langasite-type Ga3NbO14Si2Sr3 | r2SCAN | modulus of rigidity 50.0 GPa | Young's modulus E 129 GPa | ν 0.29 | theoretical density 4.63 g/cm³ | bulk modulus 103 GPa | universal anisotropy index (5G_V/GR + KV/KR − 6) 0.10 [experiment: density = 4.65 g/cm³ (langasite type, single crystal, 298 K)]
trigonal Ba5Ga6H2 (P-3c1) | r2SCAN | modulus of rigidity 16.3 GPa | Young's modulus E 41.4 GPa | ν 0.27 | theoretical density 4.85 g/cm³ | bulk modulus 30.1 GPa | universal anisotropy index (5G_V/GR + KV/KR − 6) 0.26
MoIr7 (Fm-3m) | r2SCAN | modulus of rigidity 239 GPa | Young's modulus E 590 GPa | ν 0.23 | theoretical density 20.9 g/cm³ | bulk modulus 369 GPa | universal anisotropy index (5G_V/GR + KV/KR − 6) 0.20
orthorhombic Co2MgMn2O8 (Imm2) | r²SCAN+U | modulus of rigidity 73.6 GPa | Young's modulus E 191 GPa | ν 0.30 | theoretical density 4.77 g/cm³ | bulk modulus 160 GPa | universal anisotropy index (5G_V/GR + KV/KR − 6) 0.32
trigonal CsO6PtTe (P312) | r2SCAN | modulus of rigidity 22.1 GPa | Young's modulus E 58.5 GPa | ν 0.32 | theoretical density 5.66 g/cm³ | bulk modulus 45.9 GPa | universal anisotropy index (5G_V/GR + KV/KR − 6) 2.8
cubic Mg2O4Si (Fd-3m) | r2SCAN | modulus of rigidity 129 GPa | Young's modulus E 316 GPa | ν 0.23 | theoretical density 3.57 g/cm³ | bulk modulus 191 GPa | universal anisotropy index (5G_V/GR + KV/KR − 6) 0.05 [experiment: shear modulus = 119 GPa (γ, ringwoodite, spinel, single crystal, 298 K), density = 3549 kg/m³ (spinel), bulk modulus = 183 GPa (spinel, isothermal); Mg2O4Si (Pnma): Young's modulus = 198 GPa (296 K, from the bulk modulus and Poisson's ratio measured by Chung); Mg2O4Si (orthorhombic, Pnma): Poisson's ratio = 0.239 (polycrystal, 293 K, isotropic average from single-crystal data)]
B2 RuGa (Pm-3m) | r2SCAN | modulus of rigidity 103 GPa | Young's modulus E 269 GPa | ν 0.30 | theoretical density 10.5 g/cm³ | bulk modulus 227 GPa | universal anisotropy index (5G_V/GR + KV/KR − 6) 0.26
triclinic C8H8Cl2O4S (P-1) | r²SCAN+rVV10 | modulus of rigidity 7.2 GPa | Young's modulus E 18.4 GPa | ν 0.27 | theoretical density 1.80 g/cm³ | bulk modulus 12.4 GPa | universal anisotropy index (5G_V/GR + KV/KR − 6) 1.4
tetragonal Al4Ni15Sn (P4/mmm) | r2SCAN | modulus of rigidity 96.4 GPa | Young's modulus E 249 GPa | ν 0.29 | theoretical density 8.14 g/cm³ | bulk modulus 198 GPa | universal anisotropy index (5G_V/GR + KV/KR − 6) 1.1
monoclinic Ba6PdRh (C2/m) | r²SCAN+rVV10 | modulus of rigidity 8.1 GPa | Young's modulus E 20.2 GPa | ν 0.24 | theoretical density 4.47 g/cm³ | bulk modulus 12.3 GPa | universal anisotropy index (5G_V/GR + KV/KR − 6) 0.54
rhombohedral HfMn2O6Ti (R3) | r²SCAN+U | modulus of rigidity 82.1 GPa | Young's modulus E 215 GPa | ν 0.31 | theoretical density 6.31 g/cm³ | bulk modulus 184 GPa | universal anisotropy index (5G_V/GR + KV/KR − 6) 0.09
Ni2PtZn4 (I4/mmm) | r2SCAN | modulus of rigidity 56.7 GPa | Young's modulus E 151 GPa | ν 0.33 | theoretical density 9.77 g/cm³ | bulk modulus 149 GPa | universal anisotropy index (5G_V/GR + KV/KR − 6) 2.7
orthorhombic BeTe2Zn (Pmn21) | r²SCAN+rVV10 | modulus of rigidity 31.9 GPa | Young's modulus E 80.4 GPa | ν 0.26 | theoretical density 5.44 g/cm³ | bulk modulus 55.8 GPa | universal anisotropy index (5G_V/GR + KV/KR − 6) 0.22
rhombohedral InLa3Pt8 (R3m) | r2SCAN | modulus of rigidity 48.8 GPa | Young's modulus E 131 GPa | ν 0.35 | theoretical density 14.8 g/cm³ | bulk modulus 143 GPa | universal anisotropy index (5G_V/GR + KV/KR − 6) 0.22
TaNb2Sb (Ama2) | r2SCAN | modulus of rigidity 90.0 GPa | Young's modulus E 233 GPa | ν 0.29 | theoretical density 11 g/cm³ | bulk modulus 187 GPa | universal anisotropy index (5G_V/GR + KV/KR − 6) 0.32
trigonal Bi4Pt3Te2 (P31m) | r²SCAN+rVV10 | modulus of rigidity 20.1 GPa | Young's modulus E 53.5 GPa | ν 0.33 | theoretical density 11.8 g/cm³ | bulk modulus 52.1 GPa | universal anisotropy index (5G_V/GR + KV/KR − 6) 1.2
triclinic Na4NiO6Te (P-1) | r²SCAN+U | modulus of rigidity 56.9 GPa | Young's modulus E 140 GPa | ν 0.23 | theoretical density 4.54 g/cm³ | bulk modulus 84.4 GPa | universal anisotropy index (5G_V/GR + KV/KR − 6) 0.35
CaTi(PO4)2 (C2/m) | r2SCAN | modulus of rigidity 56.5 GPa | Young's modulus E 137 GPa | ν 0.22 | theoretical density 3.16 g/cm³ | bulk modulus 70.7 GPa | universal anisotropy index (5G_V/GR + KV/KR − 6) 0.89
orthorhombic AlAuCaIn (Amm2) | r2SCAN | modulus of rigidity 41.8 GPa | Young's modulus E 105 GPa | ν 0.25 | theoretical density 7.24 g/cm³ | bulk modulus 68.9 GPa | universal anisotropy index (5G_V/GR + KV/KR − 6) 0.47
monoclinic AgAuCa (C2/m) | r2SCAN | modulus of rigidity 14.8 GPa | Young's modulus E 41.3 GPa | ν 0.40 | theoretical density 8.45 g/cm³ | bulk modulus 64.0 GPa | universal anisotropy index (5G_V/GR + KV/KR − 6) 3.8
monoclinic Ge2In3La2 (C2/m) | r2SCAN | modulus of rigidity 37.4 GPa | Young's modulus E 93.2 GPa | ν 0.25 | theoretical density 7.10 g/cm³ | bulk modulus 61.1 GPa | universal anisotropy index (5G_V/GR + KV/KR − 6) 0.34
chalcopyrite As2MgSi | r2SCAN | modulus of rigidity 32 GPa | Young's modulus E 83 GPa
orthorhombic IrN2Ti4 (Cmcm) | r2SCAN | modulus of rigidity 133 GPa | Young's modulus E 335 GPa | ν 0.26 | theoretical density 7.90 g/cm³ | bulk modulus 232 GPa | universal anisotropy index (5G_V/GR + KV/KR − 6) 0.14
YNi2Al2 (P4/nmm) | r2SCAN | modulus of rigidity 27.8 GPa | Young's modulus E 77.2 GPa | ν 0.39 | theoretical density 5.32 g/cm³ | bulk modulus 115 GPa | universal anisotropy index (5G_V/GR + KV/KR − 6) 0.62
tetragonal CuPd9Zr2 (P4/mmm) | r2SCAN | modulus of rigidity 66.1 GPa | Young's modulus E 176 GPa | ν 0.33 | theoretical density 10.8 g/cm³ | bulk modulus 177 GPa | universal anisotropy index (5G_V/GR + KV/KR − 6) 0.98
tetragonal Ge2Te2TiZr (P4mm) | r²SCAN+rVV10 | modulus of rigidity 40.7 GPa | Young's modulus E 96.3 GPa | ν 0.18 | theoretical density 6.83 g/cm³ | bulk modulus 32.3 GPa | universal anisotropy index (5G_V/GR + KV/KR − 6) 4.1
tetragonal La2P4Pt3Ru (P-4m2) | r2SCAN | modulus of rigidity 62.9 GPa | Young's modulus E 166 GPa | ν 0.32 | theoretical density 10.2 g/cm³ | bulk modulus 154 GPa | universal anisotropy index (5G_V/GR + KV/KR − 6) 0.31
rhombohedral BaScTe2 (R-3m) | r²SCAN+rVV10 | modulus of rigidity 27.4 GPa | Young's modulus E 69.2 GPa | ν 0.26 | theoretical density 5.60 g/cm³ | bulk modulus 48.1 GPa | universal anisotropy index (5G_V/GR + KV/KR − 6) 1.8
V (Im-3m) | r2SCAN | modulus of rigidity 30 GPa | Young's modulus E 86 GPa [experiment: shear modulus = 48.1 GPa (bcc, polycrystal), Young's modulus = 131 GPa (bcc, average modulus)]
trigonal Ga3W2Zn9 (P-3m1) | r2SCAN | modulus of rigidity 61.4 GPa | Young's modulus E 157 GPa | ν 0.28 | theoretical density 8.76 g/cm³ | bulk modulus 121 GPa | universal anisotropy index (5G_V/GR + KV/KR − 6) 0.16
tetragonal CuIn2Sc3 (P4/mmm) | r2SCAN | modulus of rigidity 43.9 GPa | Young's modulus E 111 GPa | ν 0.26 | theoretical density 5.76 g/cm³ | bulk modulus 78.8 GPa | universal anisotropy index (5G_V/GR + KV/KR − 6) 0.77
L12 HfRh3 | r2SCAN | modulus of rigidity 126 GPa | Young's modulus E 321 GPa